{"compound": "antiperovskite Ca3SnO", "space_group": "No. 221", "system": "-0.75% biaxial strain in the (110) plane", "method": "HSE06", "atomic volume [Å3/atom]": 22.3, "lab value": "unstrained Ca3SnO (Pm-3m): volume = 22.59 Å³/atom (diffraction)"}
{"compound": "Hf2Zr2N3", "space_group": "No. 12", "method": "anisotropic Eliashberg theory in r2SCAN", "r2SCAN superconducting critical temperature from the anisotropic Eliashberg equations [K]": 2.1}
{"compound": "Fm-3m Al(110) on P-3m1 CaI2(0001)", "method": "r2SCAN+rVV10", "minimum distance across the interface d_min [angstrom]": 3.89, "dipole-induced potential shift at the interface [eV]": 0.293}
{"compound": "BiInMoO6", "space_group": "No. 163", "method": "HSE06", "calculated E_gap [eV]": 1.64}
{"compound": "Ag2MgGeO4", "space_group": "I-4", "system": "Nd on Ag's site, site 2c at 0 0.5 0.25", "method": "r2SCAN with HSE06 band edges", "remark": "further charges may be stable; 4f levels left out", "transition level ε(+2/+1) measured from the VBM [eV]": 1.79, "transition level ε(+2/+1) measured down from the CBM [eV]": 0.19, "transition level ε(+1/0) measured down from the CBM [eV]": 0.05}
{"compound": "SrPb2As2", "space_group": "R-3m", "method": "r2SCAN+rVV10", "perceptual lightness L*": 72, "CIE a*": 0.00, "CIELAB b* (+ yellow, − blue)": -4, "chroma (C*_ab)": 4}
{"compound": "Sr2SnBi2", "space_group": "Immm", "method": "r2SCAN+rVV10", "shear modulus μ [GPa]": 22.4, "elastic modulus [GPa]": 56.5, "Poisson's ratio (μ)": 0.26, "ρ [g/cm³]": 6.92, "bulk modulus −V(∂P/∂V) [GPa]": 39.5, "Ranganathan–Ostoja-Starzewski anisotropy index": 0.61}
{"compound": "stannite copper manganese tin selenide", "space_group": "No. 121", "method": "optB88-vdW", "magnetic moment per atom [μ_B/atom]": 0.61}